DFT results

PET-OMAD-S (machine-learned potential) predicts that NaYS2 (R-3m) (under 1 GPa pressure) has a shear modulus (VRH average) of 35.90 GPa, a Young's modulus E in the Hill approximation of 88.48 GPa, an elastic constant C11 of 110.9 GPa, an elastic constant C12 of 31.94 GPa, an elastic constant C13 of 30.88 GPa and an elastic constant C33 of 89.27 GPa.

PBE gives LiCl (P63mc) a shear modulus (VRH average) of 9.02 GPa, a Young's modulus E in the Hill approximation of 24.12 GPa, a relative energy (rocksalt phase = 0) of -25.10 meV atom⁻¹, a Poisson's ratio (Voigt–Reuss–Hill average) of 0.336, a longitudinal acoustic velocity (polycrystalline average) of 4.663 km s⁻¹ and a vt (polycrystal) of 2.316 km s⁻¹. Experiment gives LiCl (Fm-3m) a shear modulus of 19.3 GPa and a Poisson's ratio of 0.245 (298 K). Experiment gives LiCl (NaCl structure, Fm-3m) a Young's modulus of 47.97 GPa (polycrystal, 298 K, Voigt-Reuss-Hill average of single-crystal constants, from single-crystal elastic constants) and a longitudinal speed of sound of 5.26 km/s (polycrystal, derived from elastic constants and density, VRH average). Experiment gives LiCl (rock salt, Fm-3m) a transverse speed of sound of 3.046 km/s (295 K, Hill average of measured single-crystal constants, ultrasonic pulse).

PBE gives ordered Cs0.25Na0.75F (Pm-3m) a shear modulus (VRH average) of 15.91 GPa, a Young's modulus E in the Hill approximation of 40.72 GPa, a highest Γ-point phonon frequency of the simulation cell of 316.6 cm⁻¹, a Poisson's ratio (Voigt–Reuss–Hill average) of 0.280, a longitudinal acoustic velocity (polycrystalline average) of 4.127 km s⁻¹ and a vt (polycrystal) of 2.282 km s⁻¹.

PBEsol predicts that Ge5C3 (P-43m) has a shear modulus (VRH average) of 98.65 GPa, a Young's modulus E in the Hill approximation of 237.9 GPa, a highest Γ-point phonon frequency of the simulation cell of 602.3 cm⁻¹, an alloy formation energy referenced to the Fd-3m phases of germanium and carbon of 588.2 meV atom⁻¹, a Poisson's ratio (Voigt–Reuss–Hill average) of 0.206 and an empirically predicted hardness HV of 14.90 GPa.

PET-OMat-S (machine-learned potential) predicts that Li3Cu (Pm-3m) has a shear modulus (VRH average) of 7.13 GPa, a Young's modulus E in the Hill approximation of 19.19 GPa, an elastic constant C11 of 23.77 GPa, an elastic constant C12 of 19.15 GPa, an elastic constant C44 of 14.46 GPa and a Poisson's ratio (Voigt–Reuss–Hill average) of 0.345.

PBEsol gives ordered K0.5Na1.5O (Pn-3m) a shear modulus (VRH average) of 14.07 GPa, a Young's modulus E in the Hill approximation of 37.96 GPa, a highest Γ-point phonon frequency of the simulation cell of 410.6 cm⁻¹, a Na2O–K2O mixing energy (Fm-3m endmembers as reference) of 71.17 meV atom⁻¹, a Poisson's ratio (Voigt–Reuss–Hill average) of 0.349 and a longitudinal acoustic velocity (polycrystalline average) of 5.041 km s⁻¹.

PBEsol predicts that KTaO3 (Pm-3m) has a shear modulus (VRH average) of 128.9 GPa, a Young's modulus E in the Hill approximation of 319.5 GPa, an elastic constant C11 of 455.7 GPa, an elastic constant C12 of 78.05 GPa and an elastic constant C44 of 99.45 GPa. Measurements on it find a shear modulus of 124 GPa, a Young's modulus of 316 GPa, a C11 of 434.4 GPa (cubic perovskite, single crystal, Brillouin scattering), a C12 of 103 GPa (cubic, single crystal, 298 K) and a C44 of 109 GPa (at room temperature).

PET-OMAD-S (machine-learned potential) predicts that CuInTe2 (I-42d) (under 1.5 GPa pressure) has a shear modulus (VRH average) of 17.80 GPa, a Young's modulus E in the Hill approximation of 48.30 GPa, an elastic constant C11 of 69.55 GPa, an elastic constant C12 of 49.24 GPa, an elastic constant C13 of 49.22 GPa and an elastic constant C33 of 70.14 GPa. In experiments on CuInTe2 (chalcopyrite, I-42d) at ambient pressure, the Young's modulus is 64 GPa (ultrasound).

PBE+D3(BJ) gives orthorhombic SiS2 (ε_[100] = +1.2%, uniaxial) a shear modulus (VRH average) of 7.87 GPa, a Young's modulus E in the Hill approximation of 20.47 GPa, a strain energy per atom of 0.017 meV atom⁻¹, a stress along the uniaxial loading direction (positive for tension) of 0.072 GPa and a Poisson's ratio (Voigt–Reuss–Hill average) of 0.300.

PET-OMAD-S (machine-learned potential) gives LiZnP (F-43m) (at 6 GPa) a shear modulus (VRH average) of 61.26 GPa, a Young's modulus E in the Hill approximation of 150.1 GPa, an elastic constant C11 of 158.0 GPa, an elastic constant C12 of 57.55 GPa, an elastic constant C44 of 69.94 GPa and a Poisson's ratio (Voigt–Reuss–Hill average) of 0.225.

PBEsol gives zinc blende CdSe (F-43m) a shear modulus (VRH average) of 15.34 GPa, a Young's modulus E in the Hill approximation of 41.92 GPa, an energy relative to wurtzite of -1.20 meV atom⁻¹, a Poisson's ratio (Voigt–Reuss–Hill average) of 0.366 and a longitudinal acoustic velocity (polycrystalline average) of 3.592 km s⁻¹. Experiment gives CdSe (F-43m) a Young's modulus of 53 GPa (film, on GaSb (211)B substrate, nanoindentation). Experiment gives CdSe (P63mc) a shear modulus of 15.3 GPa, a Poisson's ratio of 0.37 and a longitudinal speed of sound of 3.86 km/s (single crystal, 300 K, piezoelectrically active mode).

PBEsol predicts that MgCd2Te3 (P3m1) has a shear modulus (VRH average) of 13.26 GPa, a Young's modulus E in the Hill approximation of 35.80 GPa, an elastic constant C11 of 61.64 GPa, an elastic constant C12 of 31.37 GPa and an elastic constant C13 of 27.16 GPa.

PBEsol predicts that ordered Cd0.5Zn0.5S (R3m) has a shear modulus (VRH average) of 23.78 GPa, a Young's modulus E in the Hill approximation of 63.91 GPa, an elastic constant C11 of 102.8 GPa, an elastic constant C12 of 49.00 GPa and an elastic constant C13 of 46.95 GPa.

PBEsol predicts that pyrite-type OsSe2 has a shear modulus (VRH average) of 115.3 GPa, a Young's modulus E in the Hill approximation of 285.5 GPa, an elastic constant C11 of 385.6 GPa, an elastic constant C12 of 79.93 GPa, an elastic constant C44 of 95.31 GPa and a Poisson's ratio (Voigt–Reuss–Hill average) of 0.238.

MACE-MPA-0 (machine-learned potential) predicts that KLi2PS4 (I-42m) has a shear modulus (VRH average) of 15.43 GPa, a Young's modulus E in the Hill approximation of 39.33 GPa, an elastic constant C11 of 55.41 GPa, an elastic constant C12 of 23.87 GPa, an elastic constant C13 of 19.25 GPa and an elastic constant C33 of 34.98 GPa.

PET-OMAD-S (machine-learned potential) gives KYO2 (R-3m) a shear modulus (VRH average) of 51.90 GPa, a Young's modulus E in the Hill approximation of 129.1 GPa, an elastic constant C11 of 197.4 GPa, an elastic constant C12 of 54.31 GPa, an elastic constant C13 of 31.43 GPa and an elastic constant C33 of 140.8 GPa.

revPBE+D3(BJ) predicts that Hg2Zn2S3Se (P3m1) has a shear modulus (VRH average) of 17.79 GPa, a Young's modulus E in the Hill approximation of 48.64 GPa, an elastic constant C11 of 79.90 GPa, an elastic constant C12 of 48.61 GPa, an elastic constant C13 of 45.62 GPa and an elastic constant C33 of 118.3 GPa.

PBE+D3(BJ) gives WMoSe2S2 (P3m1) a shear modulus (VRH average) of 46.04 GPa, a Young's modulus E in the Hill approximation of 110.4 GPa, a WMoSe4–WMoS4 mixing energy (P-6m2 endmembers as reference) of 4.854 meV atom⁻¹ and a Poisson's ratio (Voigt–Reuss–Hill average) of 0.199.

PBEsol predicts that zinc-blende BP (F-43m) (+0.75% uniaxial strain along [111]) has a shear modulus (VRH average) of 162.7 GPa, a Young's modulus E in the Hill approximation of 367.7 GPa, a strain energy per atom of 0.679 meV atom⁻¹, a stress along the uniaxial loading direction (positive for tension) of 3.051 GPa and a Poisson's ratio (Voigt–Reuss–Hill average) of 0.130. In the lab, unstrained BP (F-43m) shows a shear modulus of 136 GPa, a Young's modulus of 324 GPa and a Poisson's ratio of 0.15 (polycrystal, derived from nanoindentation modulus and X-ray bulk modulus).

PET-MAD-S 1.6 (machine-learned potential) gives ZrWTe8 (P422) a shear modulus (VRH average) of 18.72 GPa, a Young's modulus E in the Hill approximation of 46.16 GPa, an elastic constant C11 of 78.26 GPa, an elastic constant C12 of 14.49 GPa, an elastic constant C13 of -2.17 GPa and an elastic constant C33 of 82.91 GPa.

MACE-MPA-0+D3(BJ) (machine-learned potential) predicts that GeSiS4 (I-4) has a shear modulus (VRH average) of 20.45 GPa, a Young's modulus E in the Hill approximation of 50.47 GPa, an elastic constant C11 of 56.07 GPa, an elastic constant C12 of 5.53 GPa, an elastic constant C13 of 28.71 GPa and an elastic constant C33 of 55.99 GPa.

PBEsol gives ordered AlP0.5Sb0.5 (P-4m2) a shear modulus (VRH average) of 35.98 GPa, a Young's modulus E in the Hill approximation of 91.65 GPa, an elastic constant C11 of 123.6 GPa, an elastic constant C12 of 28.77 GPa and an elastic constant C13 of 50.52 GPa.

PET-MAD-S 1.6 (machine-learned potential) gives Sc3Y3AlN7 (Cm) a shear modulus (VRH average) of 119.1 GPa, a Young's modulus E in the Hill approximation of 286.7 GPa, a Poisson's ratio (Voigt–Reuss–Hill average) of 0.203, a longitudinal acoustic velocity (polycrystalline average) of 7.995 km s⁻¹, a vt (polycrystal) of 4.880 km s⁻¹ and a θD^el of 691.6 K.

PBEsol gives Li2ZnGe (F-43m) a shear modulus (VRH average) of 44.02 GPa, a Young's modulus E in the Hill approximation of 104.1 GPa, an elastic constant C11 of 86.96 GPa, an elastic constant C12 of 38.56 GPa, an elastic constant C44 of 65.67 GPa and a Poisson's ratio (Voigt–Reuss–Hill average) of 0.183.

LDA predicts that delafossite LaCuO2 has a shear modulus (VRH average) of 26.78 GPa, a Young's modulus E in the Hill approximation of 74.75 GPa, an elastic constant C11 of 176.7 GPa, an elastic constant C12 of 78.87 GPa and an elastic constant C13 of 88.08 GPa.

PBEsol gives Cu3Sc2GaO6 (C2/m) a shear modulus (VRH average) of 47.96 GPa, a Young's modulus E in the Hill approximation of 130.2 GPa, a highest Γ-point phonon frequency of the simulation cell of 692.5 cm⁻¹, a CuGaO2–CuScO2 mixing energy (R-3m endmembers as reference) of 27.69 meV atom⁻¹, a Poisson's ratio (Voigt–Reuss–Hill average) of 0.357 and a longitudinal acoustic velocity (polycrystalline average) of 6.498 km s⁻¹.

PBE predicts that alpha-cristobalite GeO2 has a shear modulus (VRH average) of 23.70 GPa, a Young's modulus E in the Hill approximation of 51.42 GPa, an elastic constant C11 of 46.17 GPa, an elastic constant C12 of 3.38 GPa and an elastic constant C13 of 11.22 GPa. Experimentally, GeO2 (amorphous, vitreous) has a shear modulus of 18.9 GPa (77 K) and a Young's modulus of 45 GPa (77 K).

PET-OMAD-S (machine-learned potential) gives Hf4Ni4SnGe3 (P-43m) a shear modulus (VRH average) of 73.90 GPa, a Young's modulus E in the Hill approximation of 188.6 GPa, a highest Γ-point phonon frequency of the simulation cell of 255.6 cm⁻¹, a HfNiSn–HfNiGe mixing energy (F-43m endmembers as reference) of 18.54 meV atom⁻¹, a Poisson's ratio (Voigt–Reuss–Hill average) of 0.276 and a longitudinal acoustic velocity (polycrystalline average) of 4.742 km s⁻¹.

PBEsol gives In2SbP (P-4m2) a shear modulus (VRH average) of 24.02 GPa, a Young's modulus E in the Hill approximation of 62.50 GPa, a highest Γ-point phonon frequency of the simulation cell of 283.6 cm⁻¹, an InP–InSb mixing energy (F-43m endmembers as reference) of 49.19 meV atom⁻¹, a Poisson's ratio (Voigt–Reuss–Hill average) of 0.301 and a longitudinal acoustic velocity (polycrystalline average) of 3.980 km s⁻¹.

MEAM (force field) predicts that α-Mg has a shear modulus (VRH average) of 18.91 GPa, a Young's modulus E in the Hill approximation of 48.46 GPa, an elastic constant C11 of 63.08 GPa, an elastic constant C12 of 26.05 GPa, an elastic constant C13 of 21.24 GPa and an elastic constant C33 of 69.73 GPa. In the lab, it shows a shear modulus of 16.5 GPa (hcp), a Young's modulus of 44.8 GPa (hcp), a C11 of 59.7 GPa (experimental value quoted from the AIP Handbook), a C12 of 25 GPa (hexagonal, single crystal, 293 K, isothermal), a C13 of 21.7 GPa (single crystal, 298 K, adiabatic, ultrasonic pulse) and a C33 of 59.4 GPa (hexagonal, single crystal).

PBEsol gives β-Mg2Si (ε_[001] = +1.5%, uniaxial) a shear modulus (VRH average) of 43.52 GPa, a Young's modulus E in the Hill approximation of 102.8 GPa, a strain energy per atom of 1.375 meV atom⁻¹, a stress along the uniaxial loading direction (positive for tension) of 1.630 GPa, a Poisson's ratio (Voigt–Reuss–Hill average) of 0.182 and a longitudinal acoustic velocity (polycrystalline average) of 7.484 km s⁻¹. When unstrained Mg2Si (Fm-3m) is measured, the shear modulus is 47.6 GPa (single crystal, isotropic average of measured single-crystal elastic constants), the Young's modulus is 117.7 GPa and the Poisson's ratio is 0.18.

PET-OMAD-S (machine-learned potential) predicts that In (Cmce) has a shear modulus (VRH average) of 13.36 GPa, a Young's modulus E in the Hill approximation of 36.01 GPa, a highest Γ-point phonon frequency of the simulation cell of 163.4 cm⁻¹, a Poisson's ratio (Voigt–Reuss–Hill average) of 0.348, a longitudinal acoustic velocity (polycrystalline average) of 2.905 km s⁻¹ and a vt (polycrystal) of 1.404 km s⁻¹. When In (A6 (tetragonal), I4/mmm) is measured, the transverse speed of sound is 710 m/s. When In (I4/mmm) is measured, the Poisson's ratio is 0.4498 (293 K). When In (tetragonal, I4/mmm) is measured, the shear modulus is 3.8 GPa, the Young's modulus is 10.7 GPa and the longitudinal speed of sound is 2460 m/s (293 K).